DFT results

Calculations on PdNi3Zr2HfAs4 [No. 6] with r²SCAN yield an energy above hull of 36 meV/atom, a cohesive energy of 5.15 eV/atom, a states at Fermi level of 0.15 per eV per atom, an unenhanced Sommerfeld coefficient of 3.8 mJ/(mol K²), a density of 8.63 g/cm³ and a formation energy with spin-orbit coupling of -0.847 eV/atom.
With r²SCAN, we obtain for Mg2Zr2Pd3 [R3m] an energy above hull of 78 meV/atom, a cohesive energy of 4.42 eV/atom, a states at Fermi level of 0.40 per eV per atom, an unenhanced Sommerfeld coefficient of 6.65 mJ/(mol K²) and a density of 6.88 g/cm³.
Calculations on Ti2RhIr [Cmmm] with r²SCAN yield an energy above hull of 25 meV/atom, a cohesive energy of 6.35 eV/atom, a states at Fermi level of 1.06 per eV per atom, an unenhanced Sommerfeld coefficient of 10.00 mJ/(mol K²), a density of 10.97 g/cm³ and a formation energy with spin-orbit coupling of -0.868 eV/atom.
With r²SCAN, we obtain for PtPd3Sr2Ge4 [No. 115] an energy above hull of 31 meV/atom, a cohesive energy of 4.45 eV/atom, a states at Fermi level of 0.44 per eV per atom, an unenhanced Sommerfeld coefficient of 10.3 mJ/(mol K²), a density of 8.24 g/cm³ and a formation energy with spin-orbit coupling of -0.731 eV/atom.
With r²SCAN, we obtain for In3Y2Si2 [No. 12] an energy above hull of 63 meV/atom, a cohesive energy of 4.05 eV/atom, a states at Fermi level of 0.27 per eV per atom, an unenhanced Sommerfeld coefficient of 4.48 mJ/(mol K²) and a density of 6.15 g/cm³.
Calculations on Hf3Ni3PdAs4 [Pm] with r²SCAN yield an energy above hull of 30 meV/atom, a cohesive energy of 5.21 eV/atom, a states at Fermi level of 0.10 per eV per atom, an unenhanced Sommerfeld coefficient of 2.5 mJ/(mol K²), a density of 10.31 g/cm³ and a formation energy with spin-orbit coupling of -0.786 eV/atom.
Calculations on SrRhIrGa2 [I-4m2] with r²SCAN yield an energy above hull of 13 meV/atom, a cohesive energy of 4.72 eV/atom, a states at Fermi level of 0.20 per eV per atom, an unenhanced Sommerfeld coefficient of 2.35 mJ/(mol K²), a density of 9.03 g/cm³ and a formation energy with spin-orbit coupling of -0.696 eV/atom.
Calculations on Mg2LaSi2 [No. 123] with r²SCAN yield an energy above hull of 0.0 meV/atom, a cohesive energy of 3.86 eV/atom, a states at Fermi level of 0.30 per eV per atom, an unenhanced Sommerfeld coefficient of 3.55 mJ/(mol K²) and a density of 3.73 g/cm³.
With r²SCAN, we obtain for Ir2Rh9Ni [No. 123] an energy above hull of 19 meV/atom, a cohesive energy of 5.65 eV/atom, a states at Fermi level of 1.11 per eV per atom, an unenhanced Sommerfeld coefficient of 31.3 mJ/(mol K²), a density of 13.94 g/cm³ and a formation energy with spin-orbit coupling of -0.001 eV/atom.
With r²SCAN, we obtain for AlB2-type TiB2 [P6/mmm] an energy above hull of 0.0 meV/atom, a cohesive energy of 6.80 eV/atom, a states at Fermi level of 0.12 per eV per atom, an unenhanced Sommerfeld coefficient of 0.87 mJ/(mol K²) and a density of 4.52 g/cm³. In the lab, TiB2 (P6/mmm) shows a cohesive energy of 445 kcal/mol (derived from formation enthalpy at 298 K), a Sommerfeld coefficient of 1.08 mJ/(mol K²) and a density of 4.5 g/cm³ (whisker).
With r2SCAN+rVV10, we obtain for EuI2F [No. 194] an energy above hull of 55 meV/atom, a cohesive energy of 3.86 eV/atom, a states at Fermi level of 1.26 per eV per atom, an unenhanced Sommerfeld coefficient of 11.88 mJ/(mol K²), a density of 5.98 g/cm³ and a formation energy with spin-orbit coupling of -2.327 eV/atom.
Calculations on SrPtAl [P213] with r²SCAN yield an energy above hull of 0.0 meV/atom, a cohesive energy of 4.63 eV/atom, a states at Fermi level of 0.41 per eV per atom, an unenhanced Sommerfeld coefficient of 2.88 mJ/(mol K²), a density of 6.79 g/cm³ and a formation energy with spin-orbit coupling of -0.922 eV/atom.
With r²SCAN, we obtain for SnPd2Mg [No. 225] an energy above hull of 0.0 meV/atom, a cohesive energy of 3.96 eV/atom, a states at Fermi level of 0.33 per eV per atom, an unenhanced Sommerfeld coefficient of 3.16 mJ/(mol K²), a density of 8.85 g/cm³ and a formation energy with spin-orbit coupling of -0.660 eV/atom.
Calculations on AuGeAs2 [I-42d] with r²SCAN yield an energy above hull of 129 meV/atom, a cohesive energy of 3.23 eV/atom, a states at Fermi level of 0.40 per eV per atom, an unenhanced Sommerfeld coefficient of 3.80 mJ/(mol K²), a density of 7.34 g/cm³ and a formation energy with spin-orbit coupling of 0.023 eV/atom.
Calculations on AlRhLa3 [No. 12] with r²SCAN yield an energy above hull of 69 meV/atom, a cohesive energy of 4.66 eV/atom, a states at Fermi level of 0.77 per eV per atom, an unenhanced Sommerfeld coefficient of 9.10 mJ/(mol K²) and a density of 6.29 g/cm³.
Calculations on RhGeO4 [No. 109] with r²SCAN yield an energy above hull of 23 meV/atom, a cohesive energy of 4.81 eV/atom, a states at Fermi level of 0.13 per eV per atom, an unenhanced Sommerfeld coefficient of 1.80 mJ/(mol K²) and a density of 6.71 g/cm³.
With r²SCAN, we obtain for Al9Ag2Ba3 [No. 71] an energy above hull of 116 meV/atom, a cohesive energy of 3.33 eV/atom, a states at Fermi level of 0.29 per eV per atom, an unenhanced Sommerfeld coefficient of 9.4 mJ/(mol K²) and a density of 4.38 g/cm³.
Calculations on Ni3Co4V2 [No. 12] with r²SCAN yield an energy above hull of 81 meV/atom, a cohesive energy of 4.74 eV/atom, a states at Fermi level of 0.96 per eV per atom, an unenhanced Sommerfeld coefficient of 20.43 mJ/(mol K²) and a density of 8.59 g/cm³.
Calculations on Ga6Pd4La [No. 187] with r²SCAN yield an energy above hull of 55 meV/atom, a cohesive energy of 4.07 eV/atom, a states at Fermi level of 0.34 per eV per atom, an unenhanced Sommerfeld coefficient of 8.9 mJ/(mol K²) and a density of 8.60 g/cm³.
Calculations on Sn6RhCa2 [No. 38] with r²SCAN yield an energy above hull of 84 meV/atom, a cohesive energy of 3.66 eV/atom, a states at Fermi level of 0.51 per eV per atom, an unenhanced Sommerfeld coefficient of 10.89 mJ/(mol K²), a density of 6.15 g/cm³ and a formation energy with spin-orbit coupling of -0.419 eV/atom.
With r²SCAN, we obtain for CmCu2P2 [No. 164] an energy above hull of 0.0 meV/atom, a cohesive energy of 4.44 eV/atom, a states at Fermi level of 0.48 per eV per atom, an unenhanced Sommerfeld coefficient of 1.35 ×10⁻⁴ k_B/K per atom, a density of 8.43 g/cm³ and a net moment of 6.61 μB per formula unit.
With r²SCAN, we obtain for Y2Rh3Ga5 [Ibam] an energy above hull of 0.0 meV/atom, a cohesive energy of 4.75 eV/atom, a states at Fermi level of 0.37 per eV per atom, an unenhanced Sommerfeld coefficient of 8.8 mJ/(mol K²) and a density of 7.87 g/cm³.
With r²SCAN, we obtain for CrFePd4 [P4/mmm] an energy above hull of 7 meV/atom, a cohesive energy of 4.26 eV/atom, a states at Fermi level of 0.74 per eV per atom, an unenhanced Sommerfeld coefficient of 10.44 mJ/(mol K²) and a density of 10.29 g/cm³.
Calculations on Pt9Sn2Bi [P4/mmm] with r²SCAN yield an energy above hull of 66 meV/atom, a cohesive energy of 5.24 eV/atom, a states at Fermi level of 0.30 per eV per atom, an unenhanced Sommerfeld coefficient of 8.4 mJ/(mol K²), a density of 18.18 g/cm³ and a formation energy with spin-orbit coupling of -0.180 eV/atom.
Calculations on MgNaRb2F6 [No. 225] with r²SCAN yield an energy above hull of 38 meV/atom, a cohesive energy of 3.89 eV/atom, a states at Fermi level of 0.97 per eV per atom, an unenhanced Sommerfeld coefficient of 23.0 mJ/(mol K²) and a density of 3.65 g/cm³.
With r²SCAN, we obtain for Rh2PdZn3 [P4/mmm] an energy above hull of 4 meV/atom, a cohesive energy of 3.75 eV/atom, a states at Fermi level of 0.35 per eV per atom, an unenhanced Sommerfeld coefficient of 4.98 mJ/(mol K²) and a density of 10.44 g/cm³.
Calculations on TaAs [No. 187] with r²SCAN yield an energy above hull of 0.0 meV/atom, a cohesive energy of 6.05 eV/atom, a states at Fermi level of 0.14 per eV per atom, an unenhanced Sommerfeld coefficient of 0.66 mJ/(mol K²), a density of 12.24 g/cm³ and a formation energy with spin-orbit coupling of -0.636 eV/atom.
Calculations on YCu2Au4Al [R-3m] with r²SCAN yield an energy above hull of 104 meV/atom, a cohesive energy of 4.05 eV/atom, a states at Fermi level of 0.36 per eV per atom, an unenhanced Sommerfeld coefficient of 6.88 mJ/(mol K²), a density of 12.29 g/cm³ and a formation energy with spin-orbit coupling of -0.418 eV/atom.
Calculations on K [Fm-3m] with r²SCAN yield an energy above hull of 0.0 meV/atom, a cohesive energy of 0.85 eV/atom, a states at Fermi level of 0.73 per eV per atom, an unenhanced Sommerfeld coefficient of 1.71 mJ/(mol K²) and a density of 0.85 g/cm³. Measurements on K (Im-3m) find a cohesive energy of 0.934 eV per atom (0 K) and a Sommerfeld coefficient of 2.08 mJ/(mol K²) (from the heat capacity). Measurements on K (bcc, Im-3m) find a density of 0.86 g/cm³.
Calculations on UCrOSe2 [No. 12] with r²SCAN yield an energy above hull of 21 meV/atom, a cohesive energy of 5.26 eV/atom, a states at Fermi level of 0.63 per eV per atom, an unenhanced Sommerfeld coefficient of 7.35 mJ/(mol K²), a density of 8.37 g/cm³ and a formation energy with spin-orbit coupling of -1.870 eV/atom.
With r²SCAN, we obtain for Sn3GaIr2Ba2 [No. 8] an energy above hull of 46 meV/atom, a cohesive energy of 4.46 eV/atom, a states at Fermi level of 0.57 per eV per atom, an unenhanced Sommerfeld coefficient of 10.64 mJ/(mol K²), a density of 8.65 g/cm³ and a formation energy with spin-orbit coupling of -0.588 eV/atom.
Calculations on In4Ni2Dy5 [No. 55] with r²SCAN yield an energy above hull of 2 meV/atom, a states at Fermi level of 0.63 per eV per atom, an unenhanced Sommerfeld coefficient of 16.3 mJ/(mol K²) and a density of 9.11 g/cm³.